Computed values

## CdHg2ZnTe4 [P-4m2, tetragonal], +2% biaxial strain in the (110) plane
HSE06 results
calculated VBM–CBM gap: 0.60 eV

## NaV2O4 [C2/c]
HSE06+D3 results
calculated VBM–CBM gap: 1.49 eV

## Ag [Fm-3m], +0.8% uniaxial strain along [111]
HSE06 results
calculated VBM–CBM gap: 0.00 eV
expt.: unstrained Ag (Fm-3m): band gap 0 eV (a metal, no gap)

## BaHgS2 [Pmc21, orthorhombic], on the r2SCAN+rVV10 structure
PBE0 results
calculated VBM–CBM gap: 2.60 eV

## NaCu3O2 [Ibam, orthorhombic]
HSE06 results
calculated VBM–CBM gap: 2.28 eV

## willemite-type zinc orthogermanate
r2SCAN-L results
calculated VBM–CBM gap: 2.31 eV
expt.: band gap 4.68 eV

## IrRhZnGa [F-43m, cubic]
SCAN+rVV10 results
calculated VBM–CBM gap: 0.00 eV

## ScAgZn2 [F-43m, cubic]
LDA+SOC results
calculated VBM–CBM gap: 0.00 eV

## CeIn2GaCl6 [P21/c, monoclinic]
r2SCAN+U results
calculated VBM–CBM gap: 2.12 eV

## KRaCl3 [R-3, rhombohedral]
HSE06 results
calculated VBM–CBM gap: 6.19 eV

## 10H-SiC [P3m1]
r2SCAN+rVV10 results
calculated VBM–CBM gap: 2.69 eV
expt.: SiC (4H): band gap 3.2 eV (approximate value)

## RaSrY4O8 [Pmc21, orthorhombic]
r2SCAN results
calculated VBM–CBM gap: 4.13 eV

## phosphorus(III) oxide (P2O3) [P-1, triclinic]
HSE06+D3 results
calculated VBM–CBM gap: 1.78 eV

## SrLaVO4 [I4mm, tetragonal]
HSE06 results
calculated VBM–CBM gap: 1.98 eV

## NiTe2 [Pnnm]
r2SCAN results
calculated VBM–CBM gap: 0.00 eV
expt.: NiTe2 (P-3m1): band gap 0 eV (a metal, no gap)

## MgWB4 [P6/mmm, hexagonal]
r2SCAN results
calculated VBM–CBM gap: 0.00 eV